r2SCAN+rVV10 shifted to the HSE06 gap predicts that K$_3$SbTe$_4$ (I-43m, #217) has an α$_{dir}$(589 nm) of 4.0 per μm and a limiting efficiency of a 0.5-micrometre-thick solar cell based on the direct absorption spectrum of 16.2 %.

DFT-r2SCAN gives brannerite-type ZnV2O6 (C2/m) a single-crystal elastic constant C11 of 138 GPa, a single-crystal elastic constant C12 of 83.2 GPa, a single-crystal elastic constant C13 of 30.0 GPa, a single-crystal elastic constant C22 of 231 GPa, a single-crystal elastic constant C23 of 79.3 GPa and a single-crystal elastic constant C33 of 86.8 GPa.

DFT-r2SCAN gives the Y 3d core level of tetragonal YOF (reference: yttrium, in space group 194) a binding energy relative to the valence band maximum of 155.38 eV, a ΔBE of -0.42 eV, an initial-state shift of -3.08 eV and a final-state relaxation component of ΔBE of 2.66 eV.

PBEsol+DMFT predicts that TaMoIr$_2$ (Cmmm, #65) has a largest local d moment surviving at long times in the paramagnet of 0.123 Bohr magnetons, a largest equal-time local magnetic moment of any d shell of 1.760 Bohr magnetons and a quasiparticle mass enhancement 1/Z of 1.049.

DFT-r2SCAN predicts that K$_3$Ca$_2$BiO$_6$ (C2/m, #12) has a total magnetic moment per atom of 0.00 μB per atom.

r2SCAN+rVV10 shifted to the HSE06 gap gives CH$_5$PO$_3$N$_2$ (P-1, #2) a refractive index n for 589 nm light polarised at 41° to the c axis of 1.54, an index of refraction at 6° to the b-axis for a wavelength of 589 nm of 1.65 and a refractive index at 589 nm for light polarized at 36° to a of 1.80.

DFT-HSE06 gives FeSn(BO$_3$)$_2$ (P-1, #2) an ε$_∞$ of 3.37, an index of refraction (n) of 1.84, an optical anisotropy Δn of 0.113, a sub-bandgap reflectance of 0.087 and a clamped-ion polarisability of 10.4 Å³ per formula unit.

DFT-r2SCAN predicts that K$_2$PdO$_2$ (Immm, #71) has a volume of 16.1 Å³ per atom.

DFT-r2SCAN gives La$_2$Pd$_2$Al (C2/c, #15) a volume-normalised absorption cross-section of a small spherical particle in water over 400–700 nm of 23 μm²/μm³ and a volume-normalised absorption cross-section of a small spherical particle in water over 700–1350 nm of 4.5 μm²/μm³.

r2SCAN+rVV10 gives Na2GaPaS5 (Cmc21) a mean Na Bader volume of 10.1 Å3, a mean Ga Bader volume of 12.9 Å3, a mean Pa Bader volume of 18.7 Å3 and a mean S Bader volume of 32.2 Å3.

r2SCAN+U+rVV10 predicts that RbMgMoCl$_6$ (P312, #149) has a molybdenum site moment of 2.16 Bohr magnetons.

DFT-r2SCAN gives Ni$_5$AuSe$_8$ (F-43m, #216) a plasma energy of 2.79 eV, a root mean square (RMS) electron velocity on the Fermi surface of 3.15 ×10⁵ m/s, a product of resistivity and mean free path of 23.0 ×10⁻¹⁶ Ω m² and a current spin polarization of 58 %.

perturbation theory (r2SCAN) gives Ag$_2$HgSiTe$_4$ (Pc, #7) (temperature: 600, bands: hse06, carriers: electrons, doping: 19) an electronic relative permittivity ε$_{el}$ provided to AMSET of 10.1.

DFT-r2SCAN gives Cd3MgS2Te2 (R3m) a volume of 29.6 Å³ per atom.

DFT-r2SCAN predicts that Ba$_2$ThPuO$_6$ (I4/m, #87) has a volume of 17.5 Å³ per atom.

LAK predicts that Ni$_2$Si (Fm-3m, #225) has a volume of 12.6 Å³ per atom. Experiment gives Ni2Si (P63/mmc) a volume of 10.22 Å³/atom (diffraction).